DFT results

Crystal & Symmetry & Functional & Result & measured \\
\hline
Ir₁₅Fe₄Mo & P4/mmm & r2SCAN & ΔH_f -0.15 eV per atom & - \\
FeLa₆Br₁₀ & P4₁ & r²SCAN+rVV10 & V/N 30.1 Å³ per atom & volume 30.09 Å³/atom (293 K, diffraction) \\